Calculated properties

| Compound | Symmetry | System | Functional | Remark | Result | measured |
|---|---|---|---|---|---|---|
| trigonal ordered Hf0.5Zr0.5S2 | P-3m1 | (0001) plane strained biaxially by +2.25% | r2SCAN+D3(BJ) | - | lattice constant a 3.727 Å; lattice constant c 11.58 Å; density 4.745 g/cm³; mean distance to the nearest neighbour 2.567 Å; shortest distance from S to its first shell of neighbours 2.558 Å; longest distance from S to its first shell of neighbours 2.575 Å | - |
| rhombohedral In3Ga4P5As2 | R3m | (0001) plane strained biaxially by -1.5% | DFT (r2SCAN) | - | lattice constant a 3.972 Å; lattice constant c 69.99 Å; density 4.835 g/cm³; mean distance to the nearest neighbour 2.411 Å; shortest distance from P to its first shell of neighbours 2.346 Å; longest distance from P to its first shell of neighbours 2.553 Å | - |
| hexagonal Co2Nb | P63/mmc | (0001) plane strained biaxially by -1.6% | DFT (PBEsol) | - | lattice constant a 4.636 Å; lattice constant c 7.747 Å; density 9.708 g/cm³; mean distance to the nearest neighbour 2.453 Å; shortest distance from Co to its first shell of neighbours 2.308 Å; longest distance from Co to its first shell of neighbours 2.358 Å | - |
| tetragonal Ru4RhHf5 | P4/mmm | (001) plane strained biaxially by +2% | DFT (r2SCAN) | - | lattice constant a 3.302 Å; lattice constant c 15.88 Å; density 13.43 g/cm³; mean distance to the nearest neighbour 2.815 Å; shortest distance from Rh to its first shell of neighbours 2.824 Å; longest distance from Rh to its first shell of neighbours 2.824 Å | - |
| orthorhombic Nb2TaSi6 | C222 | - | DFT (r2SCAN) | - | lattice constant a 4.789 Å; lattice constant b 8.296 Å; lattice constant c 6.573 Å; density 6.808 g/cm³; mean distance to the nearest neighbour 2.572 Å | - |
| tetragonal La2YbO4I | P4/mmm | (001) plane strained biaxially by +2% | hybrid DFT (HSE06) | - | lattice constant a 4.089 Å; lattice constant c 9.581 Å; density 6.654 g/cm³; mean distance to the nearest neighbour 2.489 Å; shortest distance from I to its first shell of neighbours 3.796 Å; longest distance from I to its first shell of neighbours 4.089 Å | - |
| orthorhombic AgCNSe | Pnnm | (010) plane strained biaxially by +2.4% | DFT (r2SCAN) | - | lattice constant a 7.444 Å; lattice constant b 11.17 Å; lattice constant c 4.437 Å; density 3.831 g/cm³; mean distance to the nearest neighbour 1.587 Å; shortest distance from N to its first shell of neighbours 1.169 Å | - |
| tetragonal IrCo3Nb4 | I4/mmm | - | DFT (r2SCAN) | - | lattice constant a 5.587 Å; lattice constant c 7.406 Å; density 10.64 g/cm³; mean distance to the nearest neighbour 2.707 Å; shortest distance from Co to its first shell of neighbours 2.707 Å; longest distance from Co to its first shell of neighbours 2.794 Å | - |
| tetragonal PdNb2Zr2 | I4/mmm | - | DFT (r2SCAN) | - | lattice constant a 3.367 Å; lattice constant c 16.79 Å | - |
| rhombohedral Ga7Te10 | R32 | I_Te (site 1 of 5), site fraction 1/20 | DFT (r2SCAN) | - | lattice constant a 14.61 Å; lattice constant c 18.16 Å; mean distance from the doped site to its 3 nearest neighbours 2.892 Å; change in volume per atom 1.054 % | - |
| cubic NiMg2 | Fm-3m | - | DFT (r2SCAN) | - | lattice constant a 6.085 Å; density 3.163 g/cm³; mean distance to the nearest neighbour 2.635 Å | NiMg2 (hexagonal, P6222): density 3.43 g/cm³ (calculated from unit cell) |
| cubic Cr (elemental chromium) | Im-3m | Sb_Cr, site fraction 1/32 | DFT (r2SCAN) | - | lattice constant a 2.851 Å; mean distance from the doped site to its 8 nearest neighbours 2.578 Å; change in volume per atom 2.315 % | - |
| β-NaFeO2-type lithium gallium diselenide | - | - | hybrid DFT (HSE06) | - | lattice constant a 6.898 Å; lattice constant b 8.269 Å; lattice constant c 6.597 Å | a = 6.832, b = 8.237, c = 6.535 Å (diffraction, on the paper's own axes) |
| rhombohedral VMgBr6 | R-3 | - | DFT (r2SCAN) | - | lattice constant a 6.466 Å; lattice constant c 17.50 Å; density 4.362 g/cm³; mean distance to the nearest neighbour 2.516 Å; shortest distance from Mg to its first shell of neighbours 2.677 Å; longest distance from Mg to its first shell of neighbours 2.677 Å | - |
| monoclinic In4AlGa5As8Bi2 | C2 | - | DFT (r2SCAN) | - | lattice constant a 5.976 Å; lattice constant b 30.02 Å; lattice constant c 5.974 Å; density 5.740 g/cm³; mean distance to the nearest neighbour 2.546 Å; β of the conventional cell 90.04 ° | - |
| HfZr3S6 | C2/m | - | DFT (r2SCAN) | - | lattice constant a 6.262 Å; lattice constant b 10.83 Å; lattice constant c 6.334 Å; density 5.270 g/cm³; mean distance to the nearest neighbour 2.540 Å; β of the conventional cell 109.1 ° | - |
| ZnWO4 | P2/c | +1% biaxial strain in the (010) plane | hybrid DFT (HSE06) | - | lattice constant a 4.752 Å; lattice constant b 5.685 Å; lattice constant c 4.979 Å; density 7.735 g/cm³; mean distance to the nearest neighbour 1.874 Å; shortest distance from O to its first shell of neighbours 1.788 Å | ZnWO4 (wolframite, P2/c): a = 4.68, b = 5.712, c = 4.933 Å (powder x-ray diffraction, on the paper's own axes); unstrained ZnWO4 (P2/c): density 7.8 g/cm³ (experimental density) |
| tetragonal BiIn2Mg | P4/mmm | - | DFT (r2SCAN) | - | lattice constant a 4.414 Å; lattice constant c 5.495 Å | - |
| monoclinic Mo2W2Se3Te5 | Cm | at a pressure of 4 GPa | r2SCAN+rVV10 | - | lattice constant a 27.07 Å; lattice constant b 3.405 Å; lattice constant c 5.893 Å; density 8.984 g/cm³; mean distance to the nearest neighbour 2.598 Å; shortest distance from Mo to its first shell of neighbours 2.535 Å | - |
| trigonal CuAg2 | P3m1 | In_Ag (site 6 of 6), site fraction 1/24 | DFT (r2SCAN) | - | lattice constant a 2.830 Å; lattice constant c 20.24 Å; mean distance from the doped site to its 12 nearest neighbours 2.852 Å; change in volume per atom 0.735 % | - |
| tetragonal RhTa4 | I4/m | - | DFT (r2SCAN) | - | lattice constant a 7.183 Å; lattice constant c 3.321 Å; density 16.03 g/cm³; mean distance to the nearest neighbour 2.802 Å; shortest distance from Ta to its first shell of neighbours 2.802 Å; longest distance from Ta to its first shell of neighbours 2.826 Å | - |
| tetragonal ordered CdS0.5Se0.5 | P-4m2 | - | hybrid DFT (HSE06) | - | lattice constant a 4.255 Å; lattice constant c 12.01 Å | - |
| KNaRu2O6 | C2/c | - | DFT (PBEsol) | not the ground state | lattice constant a 8.172 Å; lattice constant b 13.35 Å; lattice constant c 6.983 Å; density 3.209 g/cm³; mean distance to the nearest neighbour 1.934 Å; β of the conventional cell 101.8 ° | - |
| brannerite-type zinc metavanadate | - | +2% uniaxial deformation along [001] | DFT (r2SCAN) | - | lattice constant a 9.271 Å; lattice constant b 3.468 Å; density 4.347 g/cm³; mean distance to the nearest neighbour 1.745 Å; shortest distance from O to its first shell of neighbours 1.672 Å; longest distance from O to its first shell of neighbours 1.841 Å | ZnV2O6 (monoclinic ambient phase, C2/m): a = 9.265, b = 3.524, c = 6.589 Å (300 K, powder XRD, on the paper's own axes); unstrained ZnV2O6 (C2): density 4350 kg/m³ |